{"compound": "Sn3Te2Se", "space_group": "P-3m1", "method": "r²SCAN+rVV10", "formation energy [eV/atom]": -0.33}
{"compound": "V5Cr4Au", "space_group": "P4/mmm", "method": "r2SCAN", "formation energy [eV/atom]": 0.01}
{"compound": "LiTi3", "space_group": "P4/mmm", "method": "LDA", "remark": "doubtful: it includes the strain energy of another functional's geometry", "formation energy [eV/atom]": 0.17}
{"compound": "U2PaTl2Se6", "space_group": "C2/m", "method": "r²SCAN+rVV10", "formation energy [eV/atom]": -1.29}
{"compound": "CuOBr", "space_group": "Pna21", "method": "HSE06+D3(BJ)", "formation energy [eV/atom]": -0.22}
{"compound": "vanadium aluminum carbide", "space_group": "R3m", "experiment": "V2AlC (P63/mmc): formation enthalpy = -188.3 kJ/mol, or -0.4879 eV/atom (298 K, from measured equilibrium temperature)", "method": "r2SCAN", "formation energy [eV/atom]": -0.61}
{"compound": "Fe6Mn2Ta", "space_group": "R-3", "method": "r2SCAN", "formation energy [eV/atom]": 0.08}
{"compound": "RuLiF6", "space_group": "R-3", "method": "r2SCAN", "formation energy [eV/atom]": -2.34}
{"compound": "iridarsenite (iridium diarsenide)", "space_group": "P21/c", "method": "AM05", "formation energy [eV/atom]": -0.49}
{"compound": "InAu2Ca2", "space_group": "P4/mbm", "method": "r2SCAN", "formation energy [eV/atom]": -0.77}
{"compound": "TaBaN2", "space_group": "Cmce", "method": "r2SCAN", "formation energy [eV/atom]": -1.25}
{"compound": "C14H12F4Br2N2", "space_group": "P21/c", "method": "r²SCAN+D4", "remark": "doubtful: it includes the strain energy of another functional's geometry", "formation energy [eV/atom]": -0.31}
{"compound": "BaTbPt4", "space_group": "F-43m", "method": "r2SCAN", "formation energy [eV/atom]": -0.93}
{"compound": "AgCa2N", "space_group": "Cmcm", "method": "r2SCAN", "formation energy [eV/atom]": -0.71}
{"compound": "MnScGe", "space_group": "P-62m", "method": "r2SCAN", "formation energy [eV/atom]": -0.68}
{"compound": "C15H16FeO2", "space_group": "P21", "method": "r²SCAN+rVV10", "formation energy [eV/atom]": -0.14}